Simulation summary

rhombohedral Hf2AlN (R-3m) | r²SCAN | absolute value of eQV_zz/h at the aluminum nucleus 17.9 MHz | max. NQR freq. (Al) 5.37 MHz | Vzz(N) -0.06 ×10²¹ V/m² | (Vxx − Vyy)/Vzz at the N site 0.00 | absolute value of eQV_zz/h at the nitrogen nucleus 0.030 MHz | max. NQR freq. (N) 0.022 MHz
BaNiRh2 (R3m) | r2SCAN with spin–orbit coupling | μ_orb of Ni (spins ∥ a) 0.060 μ_B
KBi4F13 (I-4), interstitial F, in the growth that favours it most | r2SCAN with HSE06 band edges | formation energy (EF = Eg/2) -0.50 eV
Na9Be3B10O21(BO3) (R3) | r2SCAN, of the electrons alone, at long wavelengths | refractive index anisotropy (Δn) 0.006 | RI 1.503
cubic Co2GaGe (Fm-3m), +2.25% uniaxial strain along [111] | LDA | electronic density of states near the Fermi level (within about 0.2 eV) 0.665 states/eV per atom | ⟨vF⟩ 3.028 10⁵ m/s | electron spin polarization in an energy window around EF -1.08 % | maximum site-projected spin moment 0.438 μ_B
orthorhombic SrRuO3 (Imma), +2% biaxial strain in the (010) plane, other dimensions held | r²SCAN | average nearest-neighbor distance ⟨dNN⟩ 2.114 Å | distance from ruthenium to the closest atom in its first coordination shell 1.989 Å | distance from ruthenium to the furthest atom in its first coordination sphere 2.030 Å
Ba4Al3Si (Pmm2) | r²SCAN | stiffness coefficient c44 13.9 GPa | stiffness coefficient c55 11.8 GPa | stiffness coefficient c66 24.2 GPa
tetragonal ordered Ag3Ta0.5Nb0.5S4 (P-4m2), at 300 K | r2SCAN+rVV10 | lattice thermal conductivity κL 1.5 W/(m K) | lattice contribution to thermal conductivity in the isotopically pure limit 1.5 W/(m K) | lattice thermal conductivity at a grain size of 100 nm 1.0 W/(m K) | lattice thermal diffusivity (D_lat) 1.1 mm²/s | isochoric volumetric heat capacity 1.40 MJ/(m³ K) | heat-capacity-weighted anharmonic linewidth (% of frequency) 4.4
Na2O(111) on CaF2(111), fit 2 | r2SCAN+rVV10 with HSE06 band edges | valence band lineup (Na2O measured from CaF2) 5.70 eV | conduction band lineup (Na2O measured from CaF2) -0.203 eV
orthorhombic Zr2Co2Au (Immm) | EAM (force field) (remark: doubtful: it relaxed to a cell whose proportions differ from the given one's by over 8%) | V/N 17 Å³/atom
orthorhombic Hf3Ni4Ge4 (Immm) | r²SCAN | stiffness coefficient c44 92.8 GPa | stiffness coefficient c55 85.9 GPa | stiffness coefficient c66 117 GPa
trigonal Tl4V2O7 (P-3m1), conduction-band electrons | r2SCAN with spin–orbit coupling | maximum PF/τ at 300 K 6.0 ×10¹⁰ W/(m K² s) | maximum PF/τ at 600 K 11 ×10¹⁰ W/(m K² s) | maximum PF/τ at 900 K 15 ×10¹⁰ W/(m K² s)
Co2SbTe (P-6m2) | r²SCAN | absolute local spin moment on Co including SOC 1.49 μ_B | total spin moment M_spin with spin–orbit coupling (SOC) 2.66 μB per formula unit
full-Heusler Fe2TiSi, p-type transport | r2SCAN with spin–orbit coupling (remark: The undoped crystal's own electrons and holes change the coefficient by 10 μV/K or more up to 10¹⁸ per cm³ at 600 K and up to 10¹⁹ at 900 K, and the second set's often at heavier doping and lower temperature too. Those values hang on the gap, and on giving electrons and holes the same relaxation time) | thermoelectric power (TEP) at 900 K with doping of 1e+18 per cubic centimetre 252 uV/K | thermoelectric power (TEP) at 900 K with doping of 1e+19 per cubic centimetre 398 uV/K | thermoelectric power (TEP) at 900 K with doping of 1e+20 per cubic centimetre 323 uV/K | thermoelectric power (TEP) at 900 K with doping of 1e+21 per cubic centimetre 177 uV/K
tetragonal BaZrN2 (P4/nmm) | HSE06 | calculated Eg (direct) 2.07 eV | bandgap calculated with spin–orbit coupling (SOC) 2.01 eV [lab value: smallest direct gap 1.99 eV (298 K, diffuse reflectance), band gap 1.97 eV (polycrystal, optical absorption edge)]
orthorhombic PtOF2 (Pca21), fluorine-on-oxygen antisite (F_O), in equilibrium with the phases into which the crystal would decompose | r2SCAN+rVV10 with HSE06 band edges | defect formation energy of the 0 charge state for EF at the valence band edge 1.20 eV | defect formation energy of the -1 charge state for EF at the valence band edge 3.53 eV